Calculated properties

RuCoAl intermetallic (F-43m), neutral antisite aluminum on the cobalt sublattice, 24-atom cell by r2SCAN meta-GGA → average outward breathing displacement of the defect's nearest neighbours 0.073 angstrom, max. displacement of host atoms 0.073 angstrom
lanthanum platinum oxide (La5Pt2O12) (C2/m), (10-1)-oriented surface by r2SCAN meta-GGA → γ_surf 1.0 J m⁻²
C5H12AlN (P21/c) by r²SCAN+rVV10 → elastic modulus c44 5.0 GPa, elastic modulus c55 6.4 GPa, elastic modulus c66 3.7 GPa, elastic modulus c15 -3.4 GPa, elastic modulus c25 -0.6 GPa, elastic modulus c35 -3.0 GPa
vanadium nickel silicide (VNi9Si2) (P4/mmm) by r2SCAN meta-GGA → N_3d(EF) of V in states/(eV·V atom) 1.05, N_3d(EF) of Ni in states/(eV·Ni atom) 0.33, N_3p(EF) of Si in states/(eV·Si atom) 0.24
ThP2O7 (P21) by r2SCAN meta-GGA → energy gain on self-trapping of an excess electron 1.29 eV, depth of the electron polaron state below the conduction band minimum 2.60 eV, Th-centered electron polaron level depth 2.60 eV
W2Nb2CN2 (P1) by PET-MAD-S 1.6 (machine-learned potential) → bulk modulus B 284 GPa
AuIn2Se (Cmc21) by r²SCAN+rVV10 → mean atomic volume 26 Å³ per atom
C2/m Nb2Se(001)/P-3m1 ZrS2(0001) by r²SCAN+rVV10 → minimum atom–atom distance between film and substrate 2.63 angstrom, interface dipole (ID) -1.76 eV
Th8In (I4/mmm) by r2SCAN meta-GGA → Vzz at the In nucleus -1.98 ×10²¹ V/m², EFG asymmetry parameter η at the In site 0.00, magnitude of the In quadrupole coupling constant 37.0 MHz, highest pure quadrupole resonance frequency of indium 6.17 MHz
germanium disulfide (GeS2) (P42/nmc) by r²SCAN+rVV10 and r²SCAN → electron Fröhlich coupling constant 0.552, e⁻ polaron binding energy 20 meV, electron polaron effective mass 0.27 m_0, dimensionless Fröhlich hole–phonon coupling constant 1.40, h⁺ polaron binding energy 51 meV, m_pol (holes) 1.8 m_0
RbSb (P212121) by revPBE → E_form -0.4 eV atom⁻¹ [lab value: formation enthalpy -100 kJ/mol (298.15 K, National Bureau of Standards selected value)]
cobalt titanium germanide (Co2Ti3Ge4) (C2/m) by r2SCAN meta-GGA → mean atomic volume 15 Å³ per atom